Calculated properties

Calculations on a substitutional beryllium impurity at the boron site (Be_B) in Sr6CaZr(BO3)6 [No. 148] with r²SCAN with HSE06 band edges yield a zero-phonon line for electron capture in charge state 0 of 4.66 eV, a reorganization energy for electron capture by the q = 0 defect of 1.50 eV, an average phonon energy ⟨ħω⟩ for electron trapping at a defect of charge 0 of 66 meV, a lower-bound estimate of the Huang–Rhys parameter S for electron trapping in charge state 0 of 22.6, a classical electron capture barrier for charge state 0 of 1.68 eV and an emission peak energy for radiative electron capture in charge state 0 of 3.17 eV.
With PBEsol, we obtain for Hf2Zn [No. 139] a mean atomic volume of 19.1 Å³/atom.
With r2SCAN, we obtain for MnRuAl12 [No. 38] a principal EFG component Vzz at the Mn site of 1.12 ×10²¹ V/m², a manganese electric field gradient (EFG) asymmetry parameter of 0.35, a Mn quadrupolar coupling magnitude of 8.92 MHz, a highest Mn NQR frequency of 2.62 MHz, a principal EFG component Vzz at the Ru site of 2.14 ×10²¹ V/m² and a ruthenium electric field gradient (EFG) asymmetry parameter of 0.06.
Calculations on NaScGaZr2N5 [No. 156] with r2SCAN yield a density of 5.24 g/cm3, an energy relative to competing phases of 44 meV atom⁻¹ and a cohesive energy Ec of 5.81 eV per atom.
Calculations on holes in Y6UO12 [R-3] with r²SCAN+SOC (remark: The holes are so heavy that they may hop rather than move in bands, which the calculation assumes) yield a largest ratio of power factor to scattering time at 300 K of 13 ×10¹⁰ W/(m K² s), a largest ratio of power factor to scattering time at 600 K of 14 ×10¹⁰ W/(m K² s) and a largest ratio of power factor to scattering time at 900 K of 15 ×10¹⁰ W/(m K² s).
With r2SCAN, we obtain for TiVPtZn [No. 216] a partial DOS of Ti 3d states at EF per eV and Ti atom of 0.044, a partial DOS of V 3d states at EF per eV and V atom of 0.009, a partial DOS of Pt 5d states at EF per eV and Pt atom of 0.023 and a partial DOS of Zn 3d states at EF per eV and Zn atom of 0.00.
Calculations on Ru2W3CN4 [No. 156] with r2SCAN yield a density of 13.13 g/cm3, an average nearest-neighbor distance of 2.110 Å, a cell length a of 2.878 Å, a c lattice constant of 14.48 Å and an average of the 6 shortest interatomic distances from the Ru site of 2.301 Å.
Calculations on La3RuPd2 [No. 123] with r2SCAN yield a real dielectric function ε1(633 nm) of -0.07 and an imaginary relative permittivity (2nk) at 633 nm of 22.
Calculations on La3Au8Sn3 [No. 12] with r2SCAN yield a g(EF) of 0.38 per eV per atom.
Calculations on NaAlSe2 [C2] (+1.2% uniaxial strain along [010]) with r2SCAN yield an elastic strain energy of 0.335 meV atom⁻¹ and a uniaxial stress (tension positive) of 0.241 GPa.
With MACE-MPA-0 (a learned potential that was trained on PBE), at its own relaxed structure and not DFT's, we obtain for Ni2TiAl [Fm-3m] a heat of formation of -0.62 eV per atom.
Calculations on Mg2Zn7 [R-3m] with r2SCAN yield an unscreened Drude plasma energy of 5.37 eV, a smallest principal Drude plasma energy ħω_p of 4.96 eV, a lowest plasmon energy ħω_pl of 11.87 eV, a Q_LSP (−ε′/ε″) at 633 nm of 0.66, a percentage of solar radiation absorbed by an opaque slab of 23 % and a fraction of daylight transmitted by a 10-nm-thick film of 11 %.
Calculations on bismuth tungsten oxide [No. 36] with r2SCAN (remark: has imaginary modes; without LO-TO splitting) yield a highest-frequency Γ mode without LO–TO splitting of 994 cm-1. Measurements on Bi2WO6 (orthorhombic Aurivillius, Pca21) find a highest zone-centre phonon of 816 cm⁻¹ (powder, 300 K, Raman).
Calculations on C10H18O4 [No. 2] with r²SCAN+rVV10 yield an electron density-of-states effective mass of 3.3 m_0, a CB effective density of states at 300 K of 1.5e+20 cm^-3, a splitting between the lowest and second-lowest conduction bands of 0.47 eV, a hole effective mass mh* of 33 m_0, a m*_DOS,h of 22 m_0 and a Nv at 300 K of 2.7e+21 cm^-3.
With r2SCAN, we obtain for Zr4IrSi [No. 124] a R at λ = 450 nm of 43 %, a R at λ = 550 nm of 55 %, a R at λ = 633 nm of 55 % and a R at λ = 650 nm of 56 %.
Calculations on K3Ta2AsO9 [No. 164] with MVS yield a calculated band gap of 3.45 eV.
Calculations on Y3Pt9GaB2 [No. 164] with r2SCAN yield a B quadrupolar coupling magnitude of 0.229 MHz.
Calculations on K3Na8Fe(NO3)2(SO4)6·6H2O [No. 148] with r²SCAN+U+rVV10 yield a number of electrons in occupied 1s states per H atom of 0.4, a hydrogen 1s band centre (filled states only, valence band top at zero) of -6.46 eV, a number of electrons in occupied 3p states per S atom of 1.2, a sulfur 3p band centre (filled states only, valence band top at zero) of -5.95 eV, a number of electrons in occupied 2p states per O atom of 4.9 and an oxygen 2p band centre (filled states only, valence band top at zero) of -2.83 eV.
Calculations on ZrVAs [No. 62] with r2SCAN yield a principal EFG component Vzz at the Zr site of -2.07 ×10²¹ V/m², a zirconium electric field gradient (EFG) asymmetry parameter of 0.90, a Zr quadrupolar coupling magnitude of 8.79 MHz, a highest Zr NQR frequency of 2.36 MHz, a principal EFG component Vzz at the V site of -2.11 ×10²¹ V/m² and a vanadium electric field gradient (EFG) asymmetry parameter of 0.29.
Calculations on CuAgB2S4 [No. 82] (-1.2% biaxial strain in the (100) plane) with HSE06 yield a lowest optical phonon frequency at Γ (imaginary shown as negative) of 62.86 cm-1.
With r2SCAN, we obtain for V8CN2 [No. 12] a g(EF) of 0.61 per eV per atom.
With r²SCAN+rVV10, we obtain for a (10-11)-oriented surface of Sr3Te2S [No. 164] (terminated by a half-occupied layer of S over Sr, from the bulk band edges) a surface ionization energy of 4.81 eV.
With PBEsol+DMFT at 600 K, we obtain for ZrMoN2 [No. 62] a magnetic-ion character at the poorer band edge in DMFT, set to 0 if gapless or if a wide band determines the gap of 0.00 %.
With r2SCAN, we obtain for ordered Mg0.25Cd0.75O [No. 47] an E_hull of 66 meV atom⁻¹, a cohesive energy Ec of 3.66 eV per atom and a density of 7.22 g/cm3.